Computed values

GaS (gallium sulfide) (R-3m, #166), under an applied pressure of 2 GPa by HSE06+D3 -> a 3.552 Å, cell length c 22.63 Å, density ρ 4.101 g/cc, avg. NN distance r<sub>NN</sub> 2.312 Å, shortest bond length from Ga to its first coordination sphere 2.312 Å, longest Ga–neighbour distance in the first coordination sphere 2.430 Å; vs expt.: GaS (3-layer polytype, R-3m) at ambient pressure: a = 3.605, c = 23.45 Å (powder X-ray diffraction); GaS (P63/mmc) at ambient pressure: density = 3.86 g/cm³ (298 K)
Na<sub>2</sub>YbCdSb<sub>2</sub> (sodium ytterbium cadmium antimonide) (Pmc2<sub>1</sub>, #26) by r²SCAN+rVV10 -> shortest Cd–Sb distance 2.85 Å, shortest Na–Sb distance 3.07 Å, shortest Yb–Sb distance 3.12 Å
ZrSiTe (P4/nmm), electrons by HSE06 + spin-orbit coupling -> S (600 K, doping 1e+18 cm⁻³) -9 uV/K, S (600 K, doping 1e+19 cm⁻³) -9 uV/K
InSb<sub>2</sub>Se<sub>4</sub>Cl (C2/m, #12) by DFT-r2SCAN -> high-frequency dielectric constant 10.70
Sr<sub>8</sub>Bi<sub>5</sub>As (strontium bismuth arsenide) (I-4, #82) by DFT-PBEsol -> net spin moment 0.00 μB per atom
Sr<sub>2</sub>RhRuO<sub>6</sub> (strontium rhodium ruthenium oxide) (R-3, #148), (10-14) surface, terminated by half a plane of O over half a plane of O and Sr<sub>2</sub>RhRuO<sub>2</sub> by DFT-r2SCAN -> outward displacement of the outermost O atoms relative to the slab centre -0.22 Å
ZrNb<sub>4</sub>VN<sub>6</sub> (zirconium niobium vanadium nitride) (R3, #146) by PET-OMat-S (machine-learned potential) -> arithmetic mean of the Voigt and Reuss shear moduli 153.4 GPa, E<sub>VRH</sub> 392.6 GPa, single-crystal elastic constant C11 500.9 GPa, single-crystal elastic constant C12 201.3 GPa, single-crystal elastic constant C13 176.4 GPa, single-crystal elastic constant C33 565.1 GPa
Y-Cu-Al compound YCu<sub>2</sub>Al<sub>4</sub> (Pnma, #62) by DFT-r2SCAN -> EFG V<sub>zz</sub> (Y) 4.01 ×10²¹ V/m², Y quadrupolar asymmetry parameter η<sub>Q</sub> 0.47